{"compound": "(100) In2PdRhLa surface", "space_group": "P4/nmm", "system": "6.8 Å slab", "method": "PBEsol", "workfunction [eV]": 3.7}
{"compound": "TlLi2AsSe2S2", "space_group": "Fmm2", "method": "MS-PBEl", "remark": "doubtful: it relaxed to a cell whose proportions differ from the given one's by over 8%", "average electron effective mass [m0]": 1.01}
{"compound": "Li8N2Se", "space_group": "I4_1md", "system": "hole transport", "method": "HSE06+SOC", "(PF/τ)_max (300 K) [×10¹⁰ W/(m K² s)]": 18, "(PF/τ)_max (600 K) [×10¹⁰ W/(m K² s)]": 26, "(PF/τ)_max (900 K) [×10¹⁰ W/(m K² s)]": 27}
{"compound": "Ga2In4AsP3Sb2", "space_group": "P1", "method": "HSE06", "V/N [Å^3/atom]": 27}
{"compound": "Al4ZnSb4Te", "space_group": "R3m", "method": "PBEsol", "V/N [Å^3/atom]": 29}
{"compound": "olivine-type GaYCaO4", "system": "ion: Mn2+, site: Y", "method": "a hybrid's calculation of manganese's light (HSE06 ΔSCF on r2SCAN+U's structure, scaled to measurement)", "Mn²⁺ emission energy [eV]": 2.17}
{"compound": "CuZrHfGe4", "space_group": "Cmcm", "method": "r2SCAN", "mean imaginary part of the interband dielectric function from 800 to 2500 nm": 37}
{"compound": "AuPd2Y3", "space_group": "P2_1/m", "method": "r2SCAN", "interband imaginary permittivity ε″ at 3 eV": 8.1, "interband imaginary permittivity ε″ at 5 eV": 6.1}
{"compound": "Gd6PuO12", "space_group": "R-3", "method": "r2SCAN+U", "electric field gradient V_zz at Gd [×10²¹ V/m²]": -21.8, "gadolinium electric field gradient (EFG) asymmetry parameter": 0.32, "size of the Gd NMR quadrupolar coupling C_Q [MHz]": 668, "highest-frequency Gd NQR line [MHz]": 340}
{"compound": "Co3La4O9", "space_group": "Pnma", "method": "r2SCAN+U", "hull distance [meV atom⁻¹]": 20, "crystallographic density D_x [g cm⁻³]": 6.57}
{"compound": "EuPt2InSi", "space_group": "P4/nmm", "method": "r2SCAN", "electric field gradient V_zz at Eu [×10²¹ V/m²]": 7.55, "europium electric field gradient (EFG) asymmetry parameter": 0.00, "size of the Eu NMR quadrupolar coupling C_Q [MHz]": 165, "highest-frequency Eu NQR line [MHz]": 49.5, "electric field gradient V_zz at In [×10²¹ V/m²]": -6.82, "indium electric field gradient (EFG) asymmetry parameter": 0.05}
{"compound": "Ag3Se2", "space_group": "C2/m", "method": "r2SCAN", "density of states at the Fermi energy [per eV per atom]": 0.61}